| Formula | Symmetry | Case | Functional | Remark | Result | experimental value |
|---|---|---|---|---|---|---|
| Co$_{2}$OF$_{3}$ | Cmcm | - | DFT-HSE06 | - | calculated band gap 2.35 eV | - |
| AgMgVO$_{4}$ | Pnma | - | DFT-HSE06 | - | calculated band gap 3.82 eV | - |
| m-ZrO$_{2}$ | - | Ce substituting for Zr, growth conditions giving the lowest defect formation energy | r²SCAN with HSE06 band edges | further charges may be stable | energy of formation for net charge 0 with the electron chemical potential at the VBM 0.83 eV; energy of formation for net charge -1 with the electron chemical potential at the VBM 4.59 eV | - |
| Na$_{3}$InS$_{3}$ | C2/c | - | r²SCAN+SOC | - | bandgap (r2SCAN, SOC included) 2.85 eV | - |
| Ba$_{2}$GeIr$_{3}$O$_{12}$ | R$\bar{3}$m | - | DFT-r2SCAN | - | mean atoms-in-molecules (AIM) charge on Ba 1.70 e; mean atoms-in-molecules (AIM) charge on Ge 2.60 e; mean atoms-in-molecules (AIM) charge on Ir 2.17 e; mean atoms-in-molecules (AIM) charge on O -1.04 e | - |
| cubic Si$_{3}$N$_{4}$ | - | Ti substituting for Si, Wyckoff position 8a (0.12, 0.12, 0.12) | r²SCAN with HSE06 band edges | - | charge-state transition level (1-/0) referenced to the VBM 4.32 eV; charge-state transition level (1-/0) under the CBM 0.43 eV | - |
| Cs4AuI7 | C2/m | - | r²SCAN+rVV10 | - | enthalpy of formation -1.17 eV/atom | - |
| CaIn$_{6}$Sn | P4/mmm | - | DFT-r2SCAN | - | ρλ along the worst axis 12.5 ×10⁻¹⁶ Ω m² | - |
| LiV$_{3}$I$_{8}$ | R$\bar{3}$m | - | DFT-r2SCAN | - | Curie point T$_{c}$ 102 K; MFA critical temperature T$_{c}$ 144 K; Curie–Weiss temperature 144 K | - |
| Ca$_{8}$Ir$_{2}$Sn | C2 | - | DFT-r2SCAN | - | calculated band gap with SOC 0.00 eV | - |
| a-ZnSiO$_{x}$ (Zn:Si = 74:26) | - | - | r²SCAN with HSE06's shift | a learned potential made the glass | n at 633 nm 1.808 | - |
| Ba$_{2}$In$_{2}$Se$_{5}$ | Pbca | - | r²SCANh | - | average volume per atom 31.5 Å^3/atom | volume = 30.57 Å³/atom (diffraction) |
| Pb(111) coating on Hf-terminated SrHfO$_{3}$(101) | - | - | r²SCAN+rVV10 | this method failed a lab check: a work of adhesion's change between two substrates | work of separation 0.60 J/m^2; W$_{ad}$ (capped at 2γ_metal) 0.60 J/m^2; wetting angle 74 deg | - |
| Co$_{3}$S$_{4}$ | Fd$\bar{3}$m | - | optB86b-vdW | - | spin contribution to the Co magnetic moment 0.00 μ_B | - |
| SnS2 | Fd-3m | -1.2% uniaxial strain along [001] | DFT (LDA) | without LO-TO splitting | highest optical phonon frequency at Γ 321 cm⁻¹ | unstrained SnS2 (P-3m1): highest zone-centre phonon = 339 cm⁻¹ (single crystal, room-temperature far-infrared reflectivity) |
| C18H12N2O | Pc | - | r²SCAN+rVV10 | - | shortest C–H distance 1.08 Å; shortest C–O distance 1.23 Å; shortest C–N distance 1.29 Å; shortest C–C bond length 1.37 Å | - |
| Zr$_{2}$Si | I4/mcm | under biaxial strain of +0.8% in the (001) plane | DFT (LDA) | - | DOS near E$_{F}$ (about ±0.2 eV) 0.505 states/eV per atom | - |
| C$_{10}$H$_{11}$ClO$_{2}$ | P$\bar{1}$ | - | r²SCAN+rVV10 | - | energy separation ΔE to the next valence band 0.00 eV | - |
| Ba$_{2}$NF | R$\bar{3}$m | - | DFT-r2SCAN | - | max. phonon frequency 436 cm⁻¹; maximum ω$_{LO}$(Γ) 436 cm⁻¹; DOS-weighted average phonon frequency ω$_{av}$ 141 cm⁻¹; Θ$_{D}$ from the first moment of the phonon DOS 271 K; width of the largest phonon bandgap 0 cm⁻¹; zero-point energy 26.2 meV/atom | - |
| ScInS2 | R3m | holes | HSE06+SOC | - | S (600 K, doping 1e+18 cm⁻³) 471 uV/K; S (600 K, doping 1e+19 cm⁻³) 276 uV/K; S (600 K, doping 1e+20 cm⁻³) 108 uV/K | - |
| Sc3GaO6 | R-3 | electrons | r²SCAN+SOC | - | peak relaxation-time-normalized power factor at room temperature 14 ×10¹⁰ W/(m K² s); peak relaxation-time-normalized power factor at 600 K 19 ×10¹⁰ W/(m K² s); peak relaxation-time-normalized power factor at 900 K 23 ×10¹⁰ W/(m K² s) | - |
| YPtAg | P$\bar{1}$ | - | DFT-r2SCAN | - | unscreened free-electron (Drude) plasma energy 3.71 eV; smallest principal value of unscreened ħω_p 3.35 eV; energy of the lowest plasmon mode 10.89 eV; quasi-static Q$_{LSPR}$ (−ε$_{1}$/ε$_{2}$) at 633 nm 0.01; fraction of incident sunlight absorbed by an opaque specimen 46 %; luminous transmittance of a 10 nm thick film 36 % | - |
| GaO | Imm2 | - | DFT-r2SCAN | - | highest LO frequency of the IR-active modes 722 cm⁻¹ | - |
| Sc$_{2}$TiO$_{5}$(1 1 0) surface | Cmc2$_{1}$ | - | DFT-r2SCAN | - | surface energy σ 0.91 J/m^2 | - |